First-principles data

Formula, Space group, Case, observed, Theory, Remark, Result
FePaGe2O8, I-4m2, -, -, r2SCAN+U, -, energy above hull (E_hull) 127 meV atom⁻¹; calculated density 6.37 g/cm^3; formation energy E_f calculated with spin–orbit coupling (SOC) -2.348 eV/atom
Sr2NiAuAs2, P-6m2, -, -, r²SCAN, -, DOS at E_F with SOC 0.40 per eV per atom
tetragonal sodium thiophosphate, P-421c, -, -, r²SCAN, -, P 3p electron count per atom (filled states) 2.8; S 3p electron count per atom (filled states) 4.8; mean energy of the filled sulfur 3p states measured from the valence band edge -2.07 eV
MnH2C6O4S, C2/c, -, -, r2SCAN+rVV10, -, shear modulus 9.7 GPa; Young's modulus 25.7 GPa; Poisson's ratio ν 0.32; calculated density 2.20 g/cm^3; modulus of hydrostatic compression 21.8 GPa; universal anisotropic index 7.6
CaMgS2, R-3m, n-type carriers, -, HSE06 + SOC, -, peak relaxation-time-normalized power factor at 300 K 10 ×10¹⁰ W/(m K² s); peak relaxation-time-normalized power factor at 600 K 29 ×10¹⁰ W/(m K² s); peak relaxation-time-normalized power factor at 900 K 51 ×10¹⁰ W/(m K² s)
Dy2CuB8O16, P21/c, -, -, r2SCAN+U, -, principal component of the electric field gradient at the copper site -18.3 ×10²¹ V/m²; (V_xx − V_yy)/V_zz at the Cu site 0.11; magnitude of the Cu quadrupole coupling constant 97.2 MHz; maximum copper nuclear quadrupole resonance (NQR) frequency 48.7 MHz
BiRhTe, P21/c, -, -, r²SCAN, -, principal component of the electric field gradient at the tellurium site -8.27 ×10²¹ V/m²; (V_xx − V_yy)/V_zz at the Te site 0.87
Gd3Co2Ge4, C2/m, "(100) surface, ending in Gd over Ge and, on the other side, ending in Ge over Gd", -, r²SCAN, -, avg. surface energy γ_s 1.27 J/m2; isotropic part of the mean tensile surface stress 1.2 N/m
La3Ni, Pnma, -, -, r²SCAN, -, stiffness matrix element C44 8.5 GPa; stiffness matrix element C55 12.8 GPa; stiffness matrix element C66 12.4 GPa
C7H9LiO9S, P-1, -, -, r2SCAN+rVV10, -, stiffness matrix element C24 3.2 GPa; stiffness matrix element C25 -4.1 GPa; stiffness matrix element C26 -11.1 GPa; stiffness matrix element C34 12.7 GPa; stiffness matrix element C35 -15.9 GPa; stiffness matrix element C36 -7.9 GPa
Mn3Zn, P4/mmm, -, -, r²SCAN, -, shear modulus 55.4 GPa; Young's modulus 137 GPa; Poisson's ratio ν 0.24; calculated density 6.59 g/cm^3; modulus of hydrostatic compression 86.3 GPa; universal anisotropic index 2.6
Cu2CdSnTe3S, Cm, -, -, HSE06, -, calculated band gap E_g 0.70 eV
Cd4Te2SeS, I-42m, "Li on Cd's site, in the growth that favours it most", -, r2SCAN+rVV10 with HSE06 band edges, -, formation energy for E_F in the middle of the band gap 0.51 eV
BaAg6O4, Pnna, -, -, r²SCAN, -, K/G 4.80; longitudinal sound velocity v_L 3.22 km s⁻¹; transverse sound velocity 1.30 km s⁻¹; mean sound speed 1.47 km s⁻¹; Θ_D 169 K; minimum lattice thermal conductivity κ_min 0.48 W m⁻¹ K⁻¹
AgAlGe2O6, C2/c, "N_O, 8f site at (0.15, 0.46, 0.47), in equilibrium with the host's decomposition products", -, r2SCAN with HSE06 band edges, further charges may be stable, formation energy for E_F in the middle of the band gap 4.32 eV
Y2Si2O7, P21/m, -1% biaxial strain in the (001) plane, -, PET-OMat-S+D3(BJ) (machine-learned potential), -, energy relative to the unstrained structure 1.841 meV atom⁻¹; mean in-plane stress σ_∥ (positive = tensile) -2.289 GPa
La2GeS5, P21/c, -, "density 4.55 g/cm³ (monoclinic, La2GeS5 type, X-ray density)", r²SCAN, -, energy above hull (E_hull) 0.0 meV atom⁻¹; cohesive energy of the solid 5.08 eV/atom; calculated density 4.41 g/cm^3
CaSn2Sb, P4/mmm, -, -, r2SCAN+rVV10, -, D(E_F) 0.49 per eV per atom
Pb0.745Ba0.255S, Fm-3m, random-alloy phase, -, r2SCAN+rVV10, -, cell volume per atom 27.9 A^3/atom
A15 Nb3Pb, Pm-3n, -, formation enthalpy -41.6 kJ/mol (high-temperature direct synthesis calorimetry), "PET-OMat (a learned potential that was trained on PBE), at its own relaxed structure and not DFT's", -, ΔH_f 0.11 eV/atom
Ge2Bi2TeSe5, Cm, -, -, MACE-MPA-0+D3(BJ) (machine-learned potential), -, G_Hill 14.16 GPa; isotropic Young's modulus in the Voigt–Reuss–Hill (VRH) scheme 36.30 GPa; ω_max(Γ) of the simulation cell 288.2 cm^-1; ΔE_mix vs. P-31m GeBiTe3 and P-31m GeBiSe3 5.409 meV atom⁻¹; Poisson's ratio (Voigt–Reuss–Hill average) 0.282
Ca2LaSnO, P4/mmm, Mössbauer hyperfine parameters of 119Sn, -, r²SCAN, -, isomer shift at Sn nuclei (CaSnO3 or SnO2 standard) 1.70 mm/s; quadrupole splitting ΔE_Q of Sn -0.55 mm/s; principal component of the electric field gradient at the tin site 6.68 ×10²¹ V/m²; (V_xx − V_yy)/V_zz at the Sn site 0.00
Na2TcCl2F4, C2/m, -, -, r²SCAN, -, saturation magnetic polarisation J_s 0.22 T
wurtz-stannite Ag2CdGeS4, -, "neutral V_Ag, Ag-rich conditions", -, r²SCAN, -, unrelaxed defect formation energy 1.14 eV
Ruddlesden–Popper Sr3Ti2O7, -, "N_O, Wyckoff site 8g, x = 0, y = 0.5, z = 0.1", -, r2SCAN with HSE06 band edges, -, trap level E_t − E_v (3+/2+) 1.13 eV; trap depth E_c − E_t (3+/2+) 2.31 eV
Li3BN2 (lithium boron nitride), P42/mnm, -, -, derived from r2SCAN and from AFQMC on cohesion (with the RPA's size correction), -, AFQMC cohesive energy density 0.4733 eV/Å³
BaSr3Hg4In4, Pm, -, -, BLYP, doubtful: it includes the strain energy of another functional's geometry, ΔH_f -0.38 eV/atom
Sc13Ni4Ga3, P42/nmc, -, -, "r2SCAN, from the Fermi surface", -, mean plasma frequency 0.88 eV
Gd3Mg3HgIn2, P-62m, -, -, r²SCAN, -, principal component of the electric field gradient at the gadolinium site -9.79 ×10²¹ V/m²; (V_xx − V_yy)/V_zz at the Gd site 0.86; magnitude of the Gd quadrupole coupling constant 301 MHz; maximum gadolinium nuclear quadrupole resonance (NQR) frequency 168 MHz; principal component of the electric field gradient at the magnesium site 0.12 ×10²¹ V/m²; (V_xx − V_yy)/V_zz at the Mg site 0.87
AgZn2MnS4, I-42m, -, -, r²SCAN, -, imaginary part of the dielectric constant due to interband transitions at 3 eV 2.5; imaginary part of the dielectric constant due to interband transitions at 5 eV 4.4
CoNi4Ga5, P4/mmm, -, -, r²SCAN, -, minimum Co–Ga interatomic distance 2.47 Å; minimum Ni–Ga interatomic distance 2.48 Å
PtPd2Zn6, C2/m, biaxially strained by -0.75% in the (001) plane, -, BEEF-vdW, -, calculated band gap E_g 0.00 eV